Computed values

crystal	symmetry	theory	result	lab value
Ca3In2Si3O12 garnet	-	r²SCAN shifted to the HSE06 gap	refractive index at long wavelengths 1.75; electronic permittivity 3.07; refractive index at 589 nm 1.77; Abbe number 61; onset of direct absorption at 1 per μm 6.34 eV; computed onset above band gap 0.68 eV	refractive index = 1.775 (at 589 nm)
Rb2Mg2TeO6	C2/m	r²SCAN shifted to the HSE06 gap	refractive index at long wavelengths 1.70; electronic permittivity 2.90; refractive index at 589 nm 1.72; birefringence at long wavelengths 0.024; birefringence at 589 nm 0.024; Abbe number 49	-
In4SeS5	Pmmn	r²SCAN+rVV10 shifted to the HSE06 gap	refractive index at long wavelengths 2.64; electronic permittivity 6.95; refractive index at 589 nm 2.84; birefringence at long wavelengths 0.157; birefringence at 589 nm 0.356; onset of direct absorption at 1 per μm 1.47 eV	-
C10H6F3LiN6	P-1	r²SCAN+rVV10 shifted to the HSE06 gap	refractive index at long wavelengths 1.64; electronic permittivity 2.68; refractive index at 589 nm 1.67; birefringence at long wavelengths 0.233; birefringence at 589 nm 0.259; Abbe number 26	-
C14H16AlNS2	P-1	r²SCAN+rVV10 shifted to the HSE06 gap	refractive index at long wavelengths 1.86; electronic permittivity 3.46; refractive index at 589 nm 1.95; birefringence at long wavelengths 0.475; birefringence at 589 nm 0.604; Abbe number 11	-
K2UMoO6(IO3)2	P21/c	r²SCAN shifted to the HSE06 gap	refractive index at long wavelengths 1.86; electronic permittivity 3.44; refractive index at 589 nm 1.90; birefringence at long wavelengths 0.039; birefringence at 589 nm 0.030; Abbe number 27	-
K3Li2HgF9	P-3m1	r²SCAN shifted to the HSE06 gap	refractive index at long wavelengths 1.96; electronic permittivity 3.86; refractive index at 589 nm 1.56; birefringence at long wavelengths 0.256; birefringence at 589 nm 0.791; onset of direct absorption at 1 per μm 1.32 eV	-
SrLa2Se4 (strontium lanthanum selenide)	Cmcm	r²SCAN+rVV10 shifted to the HSE06 gap	refractive index at long wavelengths 2.44; electronic permittivity 5.97; refractive index at 589 nm 2.64; birefringence at long wavelengths 0.036; birefringence at 589 nm 0.064; onset of direct absorption at 1 per μm 2.56 eV	-
AgInI4	I-4	r²SCAN+rVV10 shifted to the HSE06 gap	refractive index at long wavelengths 2.14; electronic permittivity 4.57; refractive index at 589 nm 2.26; birefringence at long wavelengths 0.007; birefringence at 589 nm 0.003; Abbe number 10	-
Cs2Sr2NpS6 (cesium strontium neptunium sulfide)	C2/m	r²SCAN+rVV10 shifted to the HSE06 gap	refractive index at long wavelengths 2.23; electronic permittivity 4.98; refractive index at 589 nm 2.92; birefringence at long wavelengths 0.093; birefringence at 589 nm 0.619; onset of direct absorption at 1 per μm 1.94 eV	-
LaGaO3 (lanthanum gallium oxide)	Pm-3m	r²SCAN shifted to the HSE06 gap	refractive index at long wavelengths 2.10; electronic permittivity 4.41; refractive index at 589 nm 2.14; Abbe number 37; onset of direct absorption at 1 per μm 5.44 eV; computed onset above band gap 0.71 eV	-
Na2MoO4	Fd-3m	r²SCAN shifted to the HSE06 gap	refractive index at long wavelengths 1.85; electronic permittivity 3.43; refractive index at 589 nm 1.89; Abbe number 32; onset of direct absorption at 1 per μm 6.00 eV; computed onset above band gap 0.02 eV	refractive index = 1.714 (powder, at 589 nm, grain immersion)
C6H10N4	P21/c	r²SCAN+rVV10 shifted to the HSE06 gap	refractive index at long wavelengths 1.74; electronic permittivity 3.02; refractive index at 589 nm 1.78; birefringence at long wavelengths 0.255; birefringence at 589 nm 0.308; Abbe number 23	-
Ba3NdInS6	R-3c	r²SCAN+rVV10 shifted to the HSE06 gap	refractive index at long wavelengths 2.34; electronic permittivity 5.47; refractive index at 589 nm 2.46; birefringence at long wavelengths 0.093; birefringence at 589 nm 0.121; Abbe number 14	-
Lu2GeO5	C2/c	r²SCAN shifted to the HSE06 gap	refractive index at long wavelengths 1.84; electronic permittivity 3.39; refractive index at 589 nm 1.86; birefringence at long wavelengths 0.027; birefringence at 589 nm 0.028; Abbe number 53	-
Ca3MoN4 (calcium molybdenum nitride)	Pmn21	r²SCAN shifted to the HSE06 gap	refractive index at long wavelengths 2.30; electronic permittivity 5.28; refractive index at 589 nm 2.41; birefringence at long wavelengths 0.042; birefringence at 589 nm 0.053; Abbe number 15	-